Calculated properties

[PBEsol, harmonic, at constant volume] UBN (Cmcm): harmonic heat capacity at 298 K by PBEsol = 51.6 J/(mol K)
[PBEsol, harmonic, at constant volume] K2NiF4-type Rb2MgF4: harmonic heat capacity at 298 K by PBEsol = 157.5 J/(mol K)
[PBEsol, harmonic] Li2TiWO6 (R3): ratio of the lowest phonon gap's upper edge to its lower (1 if there is no gap) by PBEsol = 1.11, zero-point energy by PBEsol = 70.4 meV per atom, vibrational entropy at 298 K by PBEsol = 173 J/(mol K), harmonic heat capacity at 298 K by PBEsol = 187 J/(mol K)
[DFT-PBEsol] C40 tantalum disilicide (TaSi2) (P6222): lowest optical phonon at the zone centre (negative if imaginary) = 108.7 cm⁻¹, mean linear thermal expansion coefficient at 300 K = 6.841 10⁻⁶/K, mean Grüneisen parameter at 300 K = 1.586, heat capacity at constant pressure at 300 K = 66.39 J/(mol K), entropy at 298.15 K = 70.14 J/(mol K); vs experimental value: linear thermal expansion coefficient 8.8 10⁻⁶/K (298 K), heat capacity 15.624 cal/(mol K) (298 K), standard entropy 75.3 J/(mol K) (hexagonal, 298 K)
[a learned potential, harmonic, on a structure that the potential relaxed and DFT didn't] Ca3In2P4 (Pnnm): ratio of the lowest phonon gap's upper edge to its lower (1 if there is no gap) by a learned potential = 1, zero-point energy by a learned potential = 36.3 meV per atom, vibrational entropy at 298 K by a learned potential = 274.5 J/(mol K)
[PET-OMAD, anharmonic (SCPH), at 300 K (on a structure that the potential relaxed and DFT didn't)] KCuSe (P63/mmc), temperature: 300: volume at 300 K by SCPH in a learned potential = 23.99 Å³ per atom, vibrational entropy at 300 K by SCPH in a learned potential = 119.7 J/(mol K); vs experimental value: volume 24.06 Å³/atom (diffraction)
[PET-OMAD-S (machine-learned potential)] thallium bismuth sulfide (TlBiS2) (R-3m), at p = 2 GPa: lowest optical phonon at the zone centre (negative if imaginary) = 48.47 cm⁻¹, mean linear thermal expansion coefficient at 300 K = 17.86 10⁻⁶/K, mean Grüneisen parameter at 300 K = 1.703, heat capacity at constant pressure at 300 K = 98.64 J/(mol K), entropy at 298.15 K = 174.04 J/(mol K)
[a learned potential, harmonic, at constant volume, on a structure that the potential relaxed and DFT didn't] TiCl2F2 (C2/m): harmonic heat capacity at 298 K by a learned potential = 105.5 J/(mol K)
[a learned potential, harmonic, on a structure that the potential relaxed and DFT didn't] Tb3CuGeO7 (P63): ratio of the lowest phonon gap's upper edge to its lower (1 if there is no gap) by a learned potential = 1.02, zero-point energy by a learned potential = 60.1 meV per atom, vibrational entropy at 298 K by a learned potential = 266 J/(mol K)
[PET-OMat, harmonic, at constant volume, on a structure that the potential relaxed and DFT didn't] RbK4Cl5 (Pmmn): harmonic heat capacity at 298 K by a learned potential = 244 J/(mol K)
[PBEsol, harmonic] SrCdBiH (P3m1), element: Sr: ratio of the lowest phonon gap's upper edge to its lower (1 if there is no gap) by PBEsol = 1.25, zero-point energy by PBEsol = 46.6 meV per atom, vibrational entropy at 298 K by PBEsol = 157.2 J/(mol K), mean frequency of Sr's vibrations by PBEsol = 85 cm⁻¹, mean force constant of Sr by PBEsol = 42 N/m, root-mean-square displacement of Sr along one axis at 0 K by PBEsol = 0.0519 Å
[a learned potential, harmonic, on a structure that the potential relaxed and DFT didn't] BaN2 (I4/mmm): ratio of the lowest phonon gap's upper edge to its lower (1 if there is no gap) by a learned potential = 1.67, zero-point energy by a learned potential = 64.4 meV per atom, vibrational entropy at 298 K by a learned potential = 78.6 J/(mol K)